Sc3Ir2Zn (space group Cmmm, no. 65) by DFT (r2SCAN) => energy above hull 11 meV/atom, cohesive energy 5.53 eV/atom, states at Fermi level 0.52 per eV per atom, unenhanced Sommerfeld coefficient 7.32 mJ/(mol K²), density 9.48 g/cm³, formation energy with spin-orbit coupling -0.887 eV/atom
Ca2MnNi2 (space group C2/m) by DFT (r2SCAN) => energy above hull 92 meV/atom, cohesive energy 3.42 eV/atom, states at Fermi level 0.48 per eV per atom, unenhanced Sommerfeld coefficient 5.70 mJ/(mol K²), density 4.26 g/cm³
AgIn2Al (space group R3m, no. 160) by DFT (r2SCAN) => energy above hull 124 meV/atom, cohesive energy 2.74 eV/atom, states at Fermi level 0.32 per eV per atom, unenhanced Sommerfeld coefficient 3.00 mJ/(mol K²), density 7.12 g/cm³
Au2Pb (space group Fd-3m, no. 227) by DFT (r2SCAN) => energy above hull 14 meV/atom, cohesive energy 3.28 eV/atom, states at Fermi level 0.18 per eV per atom, unenhanced Sommerfeld coefficient 1.26 mJ/(mol K²), density 15.35 g/cm³, formation energy with spin-orbit coupling -0.007 eV/atom; vs observed: formation enthalpy -1.2 kJ/mol, or -0.0043 eV/atom (MgCu2 type (C15), 298 K); Au2Pb (Pbcn): Sommerfeld coefficient 2.199 mJ/(mol K²) (from 1.3 to 2.5 K, by heat capacity, on a single crystal)
SmRhIn2 (space group Cmcm) by DFT (r2SCAN) => energy above hull 0.0 meV/atom, states at Fermi level 0.53 per eV per atom, unenhanced Sommerfeld coefficient 5.04 mJ/(mol K²), density 9.07 g/cm³
Pd3Cu2Al (space group Cmmm, no. 65) by DFT (r2SCAN) => energy above hull 8 meV/atom, cohesive energy 4.44 eV/atom, states at Fermi level 0.28 per eV per atom, unenhanced Sommerfeld coefficient 3.90 mJ/(mol K²), density 9.76 g/cm³
Au8In (space group I4/mmm) by DFT (r2SCAN) => energy above hull 3 meV/atom, cohesive energy 3.37 eV/atom, states at Fermi level 0.28 per eV per atom, unenhanced Sommerfeld coefficient 6.03 mJ/(mol K²), density 17.43 g/cm³, formation energy with spin-orbit coupling -0.058 eV/atom
ScRh6Ge4 (space group P-6m2, no. 187) by DFT (r2SCAN) => energy above hull 0.0 meV/atom, cohesive energy 5.46 eV/atom, states at Fermi level 0.36 per eV per atom, unenhanced Sommerfeld coefficient 9.2 mJ/(mol K²), density 9.55 g/cm³